DFT results

* RbLiTlSe2 (space group C2/m): r²SCAN+rVV10 bare intraband plasma frequency ħω_p 2.95 eV, minimum unscreened plasma energy over polarizations 0.11 eV, first (lowest) plasmon energy 2.11 eV, interband absorption edge 2.49 eV, width Δ(ħω) of the transparency band above the plasmon 0.38 eV, absorptance averaged over the solar spectrum in the opaque limit 68 %
* Pmc2_1 InGaN2 (010) [wurtzite (10-10)] on a R-3 CaPdF6 (01-12) substrate: r²SCAN+rVV10 W_sep 1.03 J/m², d_min (film–substrate) 1.93 Å, interface dipole barrier -0.998 eV
* monoclinic Cu2Sr2Zn3 (space group C2/m, No. 12): r2SCAN principal component of the electric field gradient at the strontium site -7.37 ×10²¹ V/m², electric field gradient asymmetry η at the strontium nucleus 0.80, magnitude of CQ(Sr) 54.3 MHz, highest pure quadrupole resonance frequency of strontium 8.57 MHz, principal component of the electric field gradient at the copper site 4.97 ×10²¹ V/m², electric field gradient asymmetry η at the copper nucleus 0.28
* tetragonal Br7Cs3In2 (space group I4/mmm, No. 139): r²SCAN+rVV10 average Bader volume per Cs atom 40.7 Å^3, average Bader volume per In atom 19.3 Å^3, average Bader volume per Br atom 40.5 Å^3
* Sc3FeC4 (space group Immm), (001) surface, ending in Sc over 2 C: r2SCAN m_loc of the uppermost Fe sites 2.08 μ_B
* monoclinic C12H18O5 (space group Pc, No. 7): r²SCAN+rVV10 hole effective mass mh* at 13° from [001] 3.0 m_0, effective hole mass along a direction tilted 13° from the normal to the b–c plane 9.0 m_0, hole effective mass along [010] 31 m_0
* cubic O8Sr6Zr (210) (space group Fm-3m, No. 225), outermost layer O, subsurface Sr2ZrO2 and, on the other side, outermost layer O, subsurface Sr4O2: r2SCAN average surface energy 1.04 J/m², filled surface-state position with respect to the VB maximum 0.70 eV, depth of empty surface states below the conduction band minimum 0.96 eV, azimuthally averaged mean surface stress (tensile > 0) 0.3 N/m
* cubic antiperovskite AsNSr3: r²SCAN+rVV10 NN Sr–N separation 2.53 Å, NN Sr–As separation 3.58 Å
* triclinic C18H24CuN2O12 (space group P-1, No. 2): r²SCAN+rVV10 splitting between the top valence band and the next same-spin band 0.58 eV, energy separation between the spin-up and spin-down valence-band maxima 0.06 eV
* tetragonal Ag3Al3Cu (110) (space group I4mm, No. 107), 10.5 Å film: PBEsol DOS near EF (about ±0.2 eV) 0.274 states/eV per atom
* rhombohedral BrCaMgP (space group R-3m, No. 166): HSE06 calculated direct band gap 3.44 eV, calculated Eg (with SOC) 2.76 eV
* monoclinic AgBrH3N (space group P2_1/m, No. 11): PBEsol volume 14 Å^3/atom; vs measured: volume = 13.75 Å³/atom (100 K, diffraction)